Simulation summary

At the r2SCAN level, Zn$_4$YBa (P6/mmm) shows an interband part of Im ε(ω) at a photon energy of 0.5 eV of 57, an interband part of Im ε(ω) at a photon energy of 0.75 eV of 43, an interband part of Im ε(ω) at a photon energy of 1 eV of 30, an interband part of Im ε(ω) at a photon energy of 1.25 eV of 20, an interband part of Im ε(ω) at a photon energy of 1.5 eV of 16 and an interband part of Im ε(ω) at a photon energy of 2 eV of 15.

According to a hybrid's calculation of manganese's light (HSE06 ΔSCF on r2SCAN+U's structure, scaled to measurement), MgO (Fm-3m) has a Mn²⁺ emission energy of 1.642 eV.

According to r2SCAN with HSE06 band edges, C on As's site in Al5As3S3 (Pmm2) (site 1c at 0.5 0 0.26, in the growth that favours it most) has a defect formation energy at the valence band maximum (q = 0) of 2.19 eV and a defect formation energy at the valence band maximum (q = -1) of 2.27 eV.

At the r2SCAN level, RbK3Zn2Sn2 (Pm) shows an enthalpy of formation of -0.24 eV per atom.

According to HSE06+D3(BJ), V2Ti2S5Se3 (Pm) has a net magnetic moment μ of 0.20 μB/atom.

According to ensemble Monte Carlo (on r2SCAN's valleys corrected by HSE06), Cd$_2$GeS$_4$ (I$\bar{4}$) (bands: hse06, direction: fastest, kelvin: 300, field: 20, length: 50) has a mean electron velocity over the first 50 nm of travel (E = 20 kV/cm) of 0.46 10⁷ cm/s and a longitudinal electron mobility (∥ E, Monte Carlo) of 290 cm²/(V s).

According to PBE0-1/3, Mg6MnO8 (Fm-3m) (-1% uniaxial strain along [001]) has a calculated electronic band gap of 5.81 eV.

According to r2SCAN, SrAuZn2Al (Imm2) has a R at λ = 450 nm of 59 %, a R at λ = 550 nm of 68 %, a R at λ = 633 nm of 71 % and a R at λ = 650 nm of 72 %.